First-principles data

r2SCAN meta-GGA predicts that the (10-1) surface of NiIrP6 (space group C2/m) has a surface energy of 1.15 J m⁻².
In experiments on unstrained CuNbO3 (C2/m), the smallest direct gap is 2.09 eV (powder, diffuse reflectance). DFT (PBEsol) predicts that CuNbO3 (space group C2/m, monoclinic) (biaxially strained by -1% in the (001) plane) has a computed minimum direct band gap of 1.212 eV.